Computed values

## orthorhombic HgO, biaxial ε∥ = -1%, (001) plane
PBEsol+D3(BJ) results
remark: doubtful: it relaxed to a cell whose proportions differ from the given one's by over 8%
lowest optical-branch frequency at the BZ center (negative for an imaginary mode): 43.52 cm-1

## GeZr₄S₃Se₇ in P3m1
rVV10 results
lowest optical-branch frequency at the BZ center (negative for an imaginary mode): 13.55 cm-1

## CdS in R3m
r2SCAN+D4 results
lowest optical-branch frequency at the BZ center (negative for an imaginary mode): 37.57 cm-1
relative permittivity εr (electronic contribution, averaged over directions): 5.426
n∞ (orientational average): 2.329
expt.: CdS (P63mc): refractive index 2.6 (at 500 nm, 298 K); CdS (wurtzite, P63mc): electronic permittivity 5.32 (298 K)

## W₃MoS₄O₄ in Pm, uniaxially strained by -1% along [100]
r2SCAN+D3(BJ) results
lowest optical-branch frequency at the BZ center (negative for an imaginary mode): 18.33 cm-1

## SnSi₃CGe₃ in Pmm2
PET-MAD-S 1.6 (machine-learned potential) results
lowest optical-branch frequency at the BZ center (negative for an imaginary mode): 98.79 cm-1

## CaZnSe2 in R-3m
DFT (LDA) results
lowest optical-branch frequency at the BZ center (negative for an imaginary mode): 84.57 cm-1

## Cu₃Al₃SiSe₈ in P4̄
DFT (PBEsol) results
lowest optical-branch frequency at the BZ center (negative for an imaginary mode): 54.72 cm-1
relative permittivity εr (electronic contribution, averaged over directions): 8.175
n∞ (orientational average): 2.859

## Zr₄Ta₄ZnAu₃ in I4mm
MACE-MPA-0 (machine-learned potential) results
lowest optical-branch frequency at the BZ center (negative for an imaginary mode): 47.61 cm-1

## Zr₃CoZn₂ in P4/mmm
DFT (PBEsol) results
remark: not the ground state; doubtful
lowest optical-branch frequency at the BZ center (negative for an imaginary mode): 69.24 cm-1

## AgHg₂InSe₃S in Cm
DFT (PBEsol) results
lowest optical-branch frequency at the BZ center (negative for an imaginary mode): 24.51 cm-1

## In₂Ga₂As₃Sb in P3m1, at 1.5 GPa
SevenNet-0 (machine-learned potential) results
lowest optical-branch frequency at the BZ center (negative for an imaginary mode): 27.50 cm-1

## LaMo2Si2C in P4/mmm, +1.6% uniaxial strain along [110]
PET-OMAD-S (machine-learned potential) results
lowest optical-branch frequency at the BZ center (negative for an imaginary mode): 106.3 cm-1

## La₂Zn₅Ga₃ in P4̄m2
hybrid DFT (HSE06) results
lowest optical-branch frequency at the BZ center (negative for an imaginary mode): 54.76 cm-1

## Co₅Cu₂ in C2/m
SevenNet-0 (machine-learned potential) results
lowest optical-branch frequency at the BZ center (negative for an imaginary mode): 114.5 cm-1

## CrB in Cmcm, +2.4% shear strain between [100] and [010]
hybrid DFT (HSE06) results
lowest optical-branch frequency at the BZ center (negative for an imaginary mode): 278.8 cm-1

## Mg2AlIn3O8 in R-3m, on the lattice of Mg2AlGa3O8
DFT (r2SCAN) results
lowest optical-branch frequency at the BZ center (negative for an imaginary mode): 68.88 cm-1
relative permittivity εr (electronic contribution, averaged over directions): 3.374
n∞ (orientational average): 1.837
refractive index difference ne − no: 0.001

## WSi3C4 in Amm2
GFN1-xTB (tight binding) results
lowest optical-branch frequency at the BZ center (negative for an imaginary mode): 116.0 cm-1

## TaNbBi₂O₁₀ in Amm2
hybrid DFT (HSE06) results
lowest optical-branch frequency at the BZ center (negative for an imaginary mode): 38.04 cm-1

## Ti₃GaC in Cmcm
hybrid DFT (HSE06) results
lowest optical-branch frequency at the BZ center (negative for an imaginary mode): 140.8 cm-1

## CaNb₂O₅ in Pmmn
DFT (r2SCAN) results
lowest optical-branch frequency at the BZ center (negative for an imaginary mode): -115.5 cm-1

## 2H-WSe2 in P63/mmc
rev-vdW-DF2 results
lowest optical-branch frequency at the BZ center (negative for an imaginary mode): 22.32 cm-1
κl,avg (300 K): 34.45 W/m·K
phonon thermal conductivity perpendicular to the c-axis at 300 K: 50.45 W/m·K
c-axis lattice thermal conductivity at 300 K: 2.439 W/m·K
average κL at 300 K (isotopically pure): 36.95 W/m·K
expt.: thermal conductivity 2.45 W/(m K) (along c, 295 K, time-domain thermoreflectance), thermal conductivity 40 W/(m K) (in the basal plane, 295 K, time-domain thermoreflectance), thermal conductivity 2 W/(m K) (along c, bulk)

## Rb₂CdF₂Cl₂ in I4/mmm, at 4.5 GPa
vdW-DF3-opt2 results
lowest optical-branch frequency at the BZ center (negative for an imaginary mode): 59.72 cm-1

## IrAuCu2 in R3m
DFT (PBEsol) results
lowest optical-branch frequency at the BZ center (negative for an imaginary mode): 53.52 cm-1

## Hg6S3Se2Te in P31m
DFT (r2SCAN) results
lowest optical-branch frequency at the BZ center (negative for an imaginary mode): 17.99 cm-1